PBEsol, harmonic gives rock-salt ScSb in Fm-3m an ω_upper/ω_lower for the first phonon band gap (PBEsol, 1 if none) of 1.21, an E_ZPE from PBEsol phonons of 28.5 meV atom⁻¹ and a vibrational entropy at 298 K (PBEsol) of 71.2 J/(mol K). PBEsol, harmonic gives orthorhombic calcium titanium oxide (CaTiO3) an ω_upper/ω_lower for the first phonon band gap (PBEsol, 1 if none) of 1.32, an E_ZPE from PBEsol phonons of 62.9 meV atom⁻¹ and a vibrational entropy at 298 K (PBEsol) of 96.5 J/(mol K). Measurements on CaTiO3 (Pnma) find a standard entropy of 93.6 J/(mol K) (298.15 K, evaluated table of thermochemical data). PBEsol, harmonic gives Zr₅Sb₃As in P6₃/mcm, #193 (element: Sb) an ω_upper/ω_lower for the first phonon band gap (PBEsol, 1 if none) of 1, an E_ZPE from PBEsol phonons of 28.5 meV atom⁻¹, a vibrational entropy at 298 K (PBEsol) of 313.2 J/(mol K), a mean vibration frequency ⟨ω⟩ of antimony atoms with the PBEsol functional of 137 cm-1, a Sb-sublattice mean force constant with the PBEsol functional of 149 N/m and a Sb RMS thermal displacement per Cartesian direction at 0 K from PBEsol of 0.0339 Å. PBEsol, harmonic gives Sr2Cd6In in P-3m1 (element: Sr) an ω_upper/ω_lower for the first phonon band gap (PBEsol, 1 if none) of 1, an E_ZPE from PBEsol phonons of 15.8 meV atom⁻¹, a vibrational entropy at 298 K (PBEsol) of 448.2 J/(mol K), a mean vibration frequency ⟨ω⟩ of strontium atoms with the PBEsol functional of 91 cm-1, a Sr-sublattice mean force constant with the PBEsol functional of 46 N/m and a Sr RMS thermal displacement per Cartesian direction at 0 K from PBEsol of 0.049 Å.